{"compound": "NpTl3K2O6", "space_group": "C2/m", "method": "HSE06", "calculated minimum direct band gap [eV]": 2.19, "calculated band-gap energy (incl. SOC) [eV]": 1.96, "calculated spin-orbit-corrected direct band-gap energy [eV]": 1.96}
{"compound": "chalcopyrite CdSiAs2", "measured": "band gap = 1.51 eV (chalcopyrite)", "method": "GW (G0W0 from r2SCAN)", "calculated minimum direct band gap [eV]": 1.49, "quasiparticle weight at the valence band maximum": 0.77, "Z factor at the conduction band edge": 0.78, "calculated band-gap energy (incl. SOC) [eV]": 1.45, "calculated spin-orbit-corrected direct band-gap energy [eV]": 1.45}
{"compound": "Zn4TeSe3", "space_group": "R3m", "method": "r2SCAN+rVV10", "calculated minimum direct band gap [eV]": 1.01}
{"compound": "YTiO3", "space_group": "Cc", "measured": "YTiO3 (Pnma): band gap = 1.0 eV (Mott gap, approximate)", "method": "r2SCAN+U", "calculated minimum direct band gap [eV]": 1.03}
{"compound": "NaIrCdH6", "space_group": "F-43m", "method": "HSE06", "calculated minimum direct band gap [eV]": 5.15, "calculated band-gap energy (incl. SOC) [eV]": 4.58, "calculated spin-orbit-corrected direct band-gap energy [eV]": 4.88}
{"compound": "C9H7NaO7", "space_group": "P-1", "method": "HSE06", "calculated minimum direct band gap [eV]": 4.43, "calculated band-gap energy (incl. SOC) [eV]": 4.29}
{"compound": "C20H14MnO10", "space_group": "P-1", "method": "HSE06", "calculated minimum direct band gap [eV]": 2.38}
{"compound": "Tb3Cu3Sb4", "space_group": "I-43d", "method": "HSE06", "remark": "4f levels left out", "calculated minimum direct band gap [eV]": 0.65}
{"compound": "Zr6MnCl15", "space_group": "Im-3m", "method": "HSE06", "calculated minimum direct band gap [eV]": 0.82}
{"compound": "Pb2KIO6", "space_group": "P2_1/c", "method": "HSE06", "calculated minimum direct band gap [eV]": 4.42, "calculated band-gap energy (incl. SOC) [eV]": 4.11, "calculated spin-orbit-corrected direct band-gap energy [eV]": 4.27}
{"compound": "Y4Ba3O9", "space_group": "R32", "measured": "Y4Ba3O9 (R3): band gap = 5.59 eV (powder, diffuse reflectance)", "method": "HSE06", "calculated minimum direct band gap [eV]": 4.79}
{"compound": "BaAl2O4", "space_group": "P-31m", "measured": "BaAl2O4 (P63): band gap = 5.8 eV (approximate), density = 3.99 g/cm³", "method": "r2SCANh", "calculated minimum direct band gap [eV]": 5.99, "ρ_calc [g/cc]": 4.21, "decomposition energy ΔEd (compound minus competing phases) [meV atom⁻¹]": 10}
{"compound": "C22H28I2N4O2PtS2", "space_group": "P-1", "method": "HSE06", "calculated minimum direct band gap [eV]": 3.25, "calculated band-gap energy (incl. SOC) [eV]": 2.98, "calculated spin-orbit-corrected direct band-gap energy [eV]": 2.98}
{"compound": "C18H28CoF6O6", "space_group": "P-1", "method": "HSE06", "calculated minimum direct band gap [eV]": 3.76}
{"compound": "Ag5Na3Br8", "space_group": "R-3m", "method": "HSE06", "calculated minimum direct band gap [eV]": 2.52, "calculated band-gap energy (incl. SOC) [eV]": 2.50}
{"compound": "Cr(SO4)F", "space_group": "C2/c", "method": "GW (G0W0 from r2SCAN)", "calculated minimum direct band gap [eV]": 5.02, "calculated band-gap energy (incl. SOC) [eV]": 4.97, "quasiparticle weight at the valence band maximum": 0.74, "Z factor at the conduction band edge": 0.73}